Task: estimate the HSE06 result for a nearest-neighbor V_Zn–Ag_Zn pair in zinc-blende ZnS (remark: the host may rearrange around Ag_Zn–v_Zn(0); Ag_Zn–v_Zn can rearrange into a lower defect).
Answer: transition level above valence band (0/-1) 0.57 eV and transition level below conduction band (0/-1) 2.80 eV

Q: What does r2SCAN+rVV10 give for PbSnTe2 (R3m) (at 300 K)?
A: The median free path (heat carriers) is 11 nm, the median speed (heat carriers) is 1.2 km/s and the median lifetime (heat carriers) is 9.2 ps.

Task: estimate the r2SCAN with HSE06 band edges result for V on Sc's site in zircon-type ScVO4 (I41/amd) (remark: further charges may be stable).
Answer: zero phonon line (hole capture at charge 0) 2.25 eV, relaxation energy (hole capture at charge 0) 0.67 eV, mean phonon energy (hole capture at charge 0) 92 meV, emission peak if radiative (hole capture at charge 0) 1.58 eV and emission width at 300 K (hole capture at charge 0) 0.60 eV

Task: estimate the OFR2 result for rock-salt SrS (Fm-3m).
Answer: volume 27 Å³/atom
When it is measured, the volume is 27.14 Å³/atom (diffraction).

Task: estimate the r2SCAN result for BaAlV2O8 (P-3m1).
Answer: quadrupole coupling size (Al) 1.01 MHz, highest NQR line (Al) 0.304 MHz, field gradient Vzz (V) 0.60 ×10²¹ V/m², field gradient's asymmetry (V) 0.00, quadrupole coupling size (V) 0.750 MHz and highest NQR line (V) 0.161 MHz

Q: What does HSE12 give for cubic Ni₂As (Fm3̄m)?
A: The theoretical band gap is 0.0 eV.

Q: What does r2SCAN give for tetragonal AuAg₄Li₄ (I4/mmm)?
A: The field gradient Vzz (Li) is -0.07 ×10²¹ V/m², the field gradient's asymmetry (Li) is 0.28, the quadrupole coupling size (Li) is 0.067 MHz, the highest NQR line (Li) is 0.034 MHz, the field gradient Vzz (Ag) is -8.18 ×10²¹ V/m² and the field gradient's asymmetry (Ag) is 0.57.

Q: What does r2SCAN give for monoclinic InNbTa₄ (C2/m)?
A: The shear modulus is 69.0 GPa, the Young's modulus is 183 GPa, the Poisson ratio is 0.33, the density is 13.9 g/cm³, the hydrostatic bulk modulus is 179 GPa and the universal anisotropy index is 0.46.

Q: What does r2SCAN+SOC give for orthorhombic GaIn₂La₆Ge (F222)?
A: The volume is 30 Å³/atom.

Task: estimate the r2SCAN result for BaRhCuZn (R3m).
Answer: nearest neighbours (Rh–Zn) 2.53 Å, nearest neighbours (Cu–Zn) 2.54 Å and nearest neighbours (Ba–Cu) 3.02 Å

Task: estimate the OFR2 result for hexagonal Ti₂Se (P6₃/mmc) (-3.6% biaxial strain in (0001), no Poisson relaxation).
Answer: theoretical band gap 0.0 eV

Task: estimate the r2SCAN result for monoclinic TaGaSrO₅ (C2/c) (remark: without LO-TO splitting).
Answer: highest zone-center phonon 913 cm-1